Simulation summary

KBe2F5 in No. 5 by r²SCAN => formation energy -3.43 eV per atom
BiNiNpO6 in No. 163 by r²SCAN+U => energy above hull 57 meV/atom, density 8.11 g/cm³, formation energy with spin-orbit coupling -2.005 eV/atom
CaNi2CuGa4 in No. 166 by r²SCAN => mean Bader basin volume (Ca) 14.9 Å³, mean Bader basin volume (Ni) 15.0 Å³, mean Bader basin volume (Cu) 11.8 Å³, mean Bader basin volume (Ga) 17.8 Å³
B2 MnPd in Pm-3m, +1% biaxial strain in the (110) plane by PET-OMat-S (machine-learned potential) (remark: not the ground state; without LO-TO splitting) => highest zone-center phonon frequency 196 cm⁻¹
Mg3Ga13 in No. 38 by r²SCAN => interband ε2 (0.5 eV) 329, interband ε2 (0.75 eV) 177, interband ε2 (1 eV) 114, interband ε2 (1.25 eV) 71, interband ε2 (1.5 eV) 46, interband ε2 (2 eV) 21
Cs2Li2ZnF6 in No. 166 by r²SCAN => field gradient Vzz (F) 5.43 ×10²¹ V/m², field gradient's asymmetry (F) 0.24
AgS in C2/c by PET-MAD-S 1.6 (machine-learned potential) => volume 20.5 Å³ per atom
alpha-quartz GeO2 in No. 152, defect pair of the hydrogen interstitial and a hafnium dopant on a germanium site by PBE0 (remark: the host may rearrange around Hf_Ge–H_i(-1); the host may rearrange around H_i(-1)) => binding energy (positive if they attract) (Hf_Ge(0) + H_i(-1) → Hf_Ge–H_i(-1)) 0.60 eV
Ti3SIBr6 in P3m1 by r²SCAN+U+rVV10 => magnetisation 0.11 T
Au6InO8 in No. 225 by rSCAN (remark: doubtful: it includes the strain energy of another functional's geometry) => formation energy -0.32 eV per atom
Ca3P2S8 in No. 164 by r²SCAN shifted to the HSE06 gap => refractive index at long wavelengths 2.30, electronic permittivity 5.28, refractive index at 589 nm 2.40, birefringence at long wavelengths 0.056, birefringence at 589 nm 0.055, onset of direct absorption at 1 per μm 3.44 eV
Au(111)/LaOBr(001) (matlockite type) by r²SCAN+rVV10 (remark: this method failed a lab check: a work of adhesion's change between two substrates) => work of separation 0.38 J/m², work of adhesion (at most twice the metal's surface energy) 0.38 J/m², contact angle 133 degrees
C2H8AgN2O4Re in No. 2 by r²SCAN+rVV10 => hole density of states mass 3.2 m_e, effective density of valence states at 300 K 1.4e+20 per cm³, distance to the next valence band 0.65 eV
YIrSi2(103) in No. 71, YSi2 termination above 2 Si by r²SCAN => work function 3.93 eV
Rh5Ga6 in No. 71 by r²SCAN => permittivity at 633 nm (ε1) -4.7, permittivity at 633 nm (ε2) 18
HoAlTeO6 in P-31c by HSE06 (remark: 4f levels left out) => calculated least direct gap 5.70 eV, calculated band gap with spin-orbit coupling 5.58 eV, calculated least direct gap with spin-orbit coupling 5.70 eV
In2Ga3Al2N7 in No. 8, neutral nitrogen vacancy (next to 2 Al, 1 Ga and 1 In), 42-atom cell, from the pure elements by PBEsol => formation energy 3.81 eV
Sc5CoAg4(110) in No. 123, 6.9 Å film by r²SCAN+rVV10 => surface energy 1.50 J/m²
HfRuI6 in P-31m by r²SCAN+rVV10 => energy above hull 0.0 meV/atom, cohesive energy 3.45 eV/atom, density 6.06 g/cm³, formation energy with spin-orbit coupling -0.673 eV/atom
Co4Ni3 in No. 176 by r²SCAN => lattice constant a 6.551 Å, lattice constant c 3.990 Å
MgNiPd2 in No. 123 by r²SCAN => resistivity times mean free path along worst axis 20.3 ×10⁻¹⁶ Ω m²
VMoWSi3C6 in No. 156, 1 + 1 superlattice by LDA (remark: doubtful: it includes the strain energy of another functional's geometry) => formation energy 0.21 eV per atom
Ba4Te3Se in No. 65, at 600 K by r²SCAN+rVV10 => median free path (heat carriers) 15 nm, median speed (heat carriers) 1.6 km/s, median lifetime (heat carriers) 7.7 ps
TaNi2Pt6 in No. 12 by r²SCAN => sizes of spin moments (with spin-orbit coupling, Ni) 0.00 μB
NaGd2Al3Si2O12 in No. 142 by an estimate of Ce³⁺'s light (r²SCAN+U ΔSCF and a learned potential's force constants) => estimated Stokes shift of Ce³⁺ 0.33 eV, estimated width of each of Ce³⁺'s two emission bands at 300 K 249 meV
a-Ge0.48Si0.16S0.36 by r²SCAN+rVV10 (remark: a learned potential made the glass; its conductivities tend to be high) => Cahill-Pohl minimum thermal conductivity at 300 K 0.57 W/(m K), Cahill-Pohl minimum thermal conductivity at high temperature 0.60 W/(m K), longitudinal speed of sound 4.09 km/s, transverse speed of sound 2.36 km/s
Rh6B2Sn3Bi2 in No. 189, neutral boron vacancy (site 2 of 2), 26-atom cell, from the pure elements by r²SCAN => formation energy 1.64 eV
Li2Si2O5 in No. 37 by r²SCAN => field gradient Vzz (Li) 0.105 ×10²¹ V/m², field gradient's asymmetry (Li) 0.27, quadrupole coupling size (Li) 0.101 MHz, highest NQR line (Li) 0.051 MHz, field gradient Vzz (Si) -3.69 ×10²¹ V/m², field gradient's asymmetry (Si) 0.26
HfGa2 in No. 141, valence-band holes by HSE06 with spin–orbit coupling => highest power factor over relaxation time (900 K) 5.0 ×10¹⁰ W/(m K² s)
La2MnNi3Sb4 in No. 115 by r²SCAN => log moment slope with log volume 0.48, hydrostatic bulk modulus 92.5 GPa
TiNi2Cu in Pmmn by r²SCAN => interband ε2 (3 eV) 22, interband ε2 (5 eV) 7.5
CuAuSn in No. 139, +1.2% uniaxial strain along [100] by PBEsol => volume 17.8 Å³ per atom